Laboratory data

Task: give the experimental result for Mn3NiN (Pm-3m, Z = 1, diffraction).
Answer: volume of the conventional unit cell 58.68 Å³

Task: give the experimental result for Cs3Bi2Br9 (P-3m1, 14 atoms per cell, powder XRD).
Answer: volume of the conventional unit cell 539.5 Å³

Task: give the experimental result for PbSe (cubic, Fm-3m, Z = 4).
Answer: volume of the conventional unit cell 228.9 Å³

Task: give the experimental result for CsAg7S4 (P4/n, Z = 4, diffraction).
Answer: volume of the conventional unit cell 1048 Å³